Calculated properties

monoclinic TiCaSiO5 in C2/c / HSE / V/N: 11.5 Å3/atom; vs lab value: volume = 11.43 Å³/atom (diffraction)
tetragonal MgLiKTe2 in I-4m2 / GGA-PBEsol / lowest zone-centre optic mode frequency (negative when imaginary): 60.59 cm⁻¹ / ⟨ε∞⟩: 5.147 / mean κ_lat (T = 300 K): 0.895 W/m-K / lattice thermal conductivity κL along c at 300 K: 0.585 W/m-K / directionally averaged lattice thermal conductivity at 300 K without isotope scattering: 0.925 W/m-K / direction-averaged n(0): 2.269
rhombohedral Tl3AsSe3 in R3m / GGA-PBEsol / computed direct band gap: 0.290 eV; vs lab value: band gap = 1.3 eV
cubic NbN (100) on a NbRuSb (100) substrate / r²SCAN+rVV10 with HSE06 band edges (remark: this method failed a lab check: a barrier's change between two metals on one substrate) / ΦBn: 0.236 eV / ΦBp: 0.757 eV
hexagonal AlSrGe in P63/mmc / r²SCAN / unscreened Drude plasma energy: 3.00 eV / lowest unscreened intraband plasma energy over electric-field directions: 2.91 eV / energy of the lowest plasmon mode: 12.71 eV / opaque-surface solar absorptance α_sol: 57 % / light transmittance τv of a 10 nm layer: 32 % / spectral width of the indefinite-permittivity range: 0.00 eV
zinc-blende BeS in F-43m / r²SCAN / dimensionless Fröhlich coupling strength for electrons: 0.485 / polaron binding energy E_pol (electron): 41 meV / electron polaron mass: 0.40 mₑ / hole Fröhlich coupling constant: 0.684 / hole-polaron binding energy Eb: 58 meV / polaron-renormalized hole effective mass: 0.84 mₑ
cubic Mo2SrBaO6 in Fm-3m / r²SCAN / incompressibility: 188 GPa
trigonal MnPbCs2Br6 in P-3m1 / r²SCAN+U+rVV10 / energy above the hull (EAH): 36 meV per atom / density: 4.65 g/cc / ΔHf (incl. SOC): -1.501 eV per atom